Calculated properties

1. BrO3Rb in R3m, No. 160: r²SCAN total (electronic + ionic) dielectric constant 5.9
2. Cl2I4TeTl2 in C2/m, No. 12: r2SCAN+rVV10 number of 5p electrons per iodine atom in filled states 5.2, iodine 5p band centre (filled states only, valence band top at zero) -1.42 eV, number of 3p electrons per chlorine atom in filled states 5.4, chlorine 3p band centre (filled states only, valence band top at zero) -2.47 eV
3. YPd7 intermetallic in Fm-3m, No. 225: r²SCAN K0 158 GPa
4. C5H9O4PS in Pna21, No. 33: r2SCAN+rVV10 nearest-neighbour bond length d(H–O) 0.97 angstrom, nearest-neighbour bond length d(C–H) 1.09 angstrom, nearest-neighbour bond length d(C–O) 1.42 angstrom, smallest carbon–carbon separation d_min 1.53 angstrom, nearest-neighbour bond length d(P–O) 1.58 angstrom, nearest-neighbour bond length d(P–S) 1.91 angstrom
5. sodium titanium oxide (Na2TiO3) in C2/c, No. 15: r²SCAN electron polaron coupling constant α 4.68, polaron binding energy for electrons 352 meV, hole–LO-phonon Fröhlich coupling αh 4.45, Eb (hole polaron) 334 meV, mean longitudinal optical phonon energy 71 meV
6. Co2MnSn in Fm-3m: LAK lattice parameter a 6.105 angstrom [expt.: a = 6.01 Å (diffraction)]
7. Fe0.65Co0.24B0.11 metallic glass: r²SCAN (remark: a learned potential made the glass) ρ 7.75 g/cm3
8. Na2Li2RhO4 in C2/m: HISS net spin moment 0.11 Bohr magnetons per atom
9. B20 NiSi in P213: r²SCAN (remark: metallic, and in good metals electrons carry most of the heat) electronic thermal conductivity LσT at 300 K (Wiedemann–Franz) 21 W/(m K), bulk modulus divided by modulus of rigidity 4.44, speed of sound (longitudinal) 6.39 km/s, shear-wave speed cs 2.66 km/s, Debye-averaged speed of sound 3.01 km/s, Debye temperature 401 K, amorphous limit of the lattice thermal conductivity 1.3 W/(m K) [expt.: NiSi (Pnma): Debye temperature = 497 K (single crystal, calorimetric, T^3 term of the low-temperature specific heat)]
10. RaSnO3 in Pm-3m: r²SCAN heat of formation -2.37 eV per atom
11. potassium uranium iodide (K2UI5) in Pnma, No. 62: HSE06 computed band-gap energy 2.87 eV
12. N3STi4 in P63/mmc, No. 194: r²SCAN N(EF) 0.39 per eV per atom
13. P63/mcm Ti5Si3(10-10) on R-3m RbHoS2(10-14): r2SCAN+rVV10 closest atomic contact across the interface 2.42 angstrom, interface dipole barrier 1.73 eV
14. indium gallium aluminum nitride (In2GaAl3N6) in P31m, No. 157: PBEsol lowest optical phonon frequency at Γ (imaginary shown as negative) 139.4 cm⁻¹, relative permittivity εr (electronic contribution, averaged over directions) 5.806, n∞ (orientational average) 2.410
15. NiAs-type IrSb: LDA volume 18.8 Å^3/atom
16. SSe3Sn3Te2 in P3m1, No. 156: r2SCAN+D3(BJ) volume 27.7 Å^3/atom
17. TiNi2Pt8 intermetallic in C2/m, No. 12: r²SCAN EFG Vzz (Ti) 0.86 ×10²¹ V/m², ηQ(Ti) 0.95, magnitude of the Ti quadrupole coupling constant 5.12 MHz, highest Ti NQR frequency 0.991 MHz, EFG Vzz (Ni) -4.43 ×10²¹ V/m², ηQ(Ni) 0.48
18. As2PSbTi4 in P-3m1, No. 164: r²SCAN number of 4s electrons per arsenic atom in filled states 1.6, EF-referenced center of mass of the occupied As 4s partial DOS -11.41 eV, number of 4p electrons per arsenic atom in filled states 3.9, EF-referenced center of mass of the occupied As 4p partial DOS -3.45 eV, number of 3p electrons per phosphorus atom in filled states 3.9, EF-referenced center of mass of the occupied P 3p partial DOS -4.08 eV
19. GeLaPdSi in Cmcm, No. 63: r²SCAN bare conduction-electron plasma energy Ep 4.39 eV, lowest of the three principal unscreened plasma energies 3.33 eV, energy of the lowest plasmon mode 15.21 eV, −ε1/ε2 at 633 nm 0.03, solar-weighted absorptance of an optically thick sample 45 %, visible transmittance T_vis at a film thickness of 10 nm 29 %
20. Ga2In3P4Sb in R3m, No. 160: HSE06 computed band-gap energy 0.00 eV
21. NaAm3TaO6 in R-3c: r²SCAN number of 2p electrons per oxygen atom in filled states 4.8, oxygen 2p band centre (filled states only, valence band top at zero) -5.50 eV
22. La2AuIn in P4/mmm: r²SCAN N(EF) 0.78 per eV per atom
23. B2Fe2O5 in P-1, No. 2: PBE spin moment at the Fe site 3.37 μB
24. tungsten chromium boride (WCrB2) in Amm2, No. 38: r²SCAN mean W Bader volume 13.0 Å3, mean Cr Bader volume 8.8 Å3, mean B Bader volume 8.1 Å3